| Element | Electron affinity (eV) |
|---|---|
| Ca | 0.025 |
| Ti | 0.076 |
| O | 1.46 |
| Au | 2.31 |
| Mo | 0.75 |
| F | 3.40 |